DFT results

Within PET-OMAD-S (machine-learned potential), Ti6C3N2 [C2/m] is found to have an average volume per atom of 10.5 A^3/atom.

Within TM, ScCu4Ga [F-43m] is found to have an average volume per atom of 13.4 A^3/atom.

NaCaCoH6 [F-43m] was studied in PET-OMat-S+D3(BJ) (machine-learned potential), where its average volume per atom equals 9.0 A^3/atom.

Within PET-MAD-S 1.6 (machine-learned potential), ordered YP0.2As0.8 [Immm] is found to have an average volume per atom of 24.3 A^3/atom.

Within DFT (PBEsol), GaB4NP4 [R3m] is found to have an average volume per atom of 11.6 A^3/atom.

Within DFT (r2SCAN), Sc2VC3 [Pbam] is found to have an average volume per atom of 11.4 A^3/atom.

Li2AgAsSeS3 [Cm] was studied in hybrid DFT (HSE06), where its average volume per atom equals 21.7 A^3/atom.

Within DFT (r2SCAN), YMn2SiN [Cmcm] is found to have an average volume per atom of 14.2 A^3/atom.

Within DFT (PBEsol), CoCu2 [P-3m1] is found to have an average volume per atom of 11.1 A^3/atom.

Within DFT (r2SCAN), Cu2Au7Ga2 [C2/m] is found to have an average volume per atom of 16.7 A^3/atom.

MnFe2Ga [Fm-3m] was studied in DFT (PBEsol) (remark: not the ground state), where its average volume per atom equals 11.0 A^3/atom.

CrFeF6 [R-3] was studied in DFT (r2SCAN) (remark: not the ground state), where its average volume per atom equals 12.3 A^3/atom.

Measurements on C4H6O4 (P21/c) find a volume of 8.67 Å³/atom (180 K, diffraction). C4H6O4 [P21/c] was studied in HSE06+D3(BJ), where its average volume per atom equals 9.7 A^3/atom.

La2RhTl8 [P4/mmm] was studied in DFT (r2SCAN), where its average volume per atom equals 27.0 A^3/atom.

Ti3MoNi [Cmcm] was studied in DFT (r2SCAN), where its average volume per atom equals 14.9 A^3/atom.

Within DFT (r2SCAN), brownmillerite-type dicalcium aluminate (under an applied pressure of 2 GPa) is found to have an average volume per atom of 11.2 A^3/atom.